crystal, space group, system, experimental value, functional, average volume per atom [A^3/atom]
MnSbS2Br, C2/m, -2% biaxial strain in the (001) plane, unstrained MnSbS2Br (C2/m): volume = 23.38 Å³/atom (diffraction), LDA, 21
rhombohedral Au₄Ag₂MgSr, "R-3m, #166", -, -, r²SCAN, 21
orthorhombic Ga₂Ru₂La₇, "Imm2, #44", -, -, r²SCAN, 29
Rb3CuF6, I4/m, -, -, r²SCAN, 18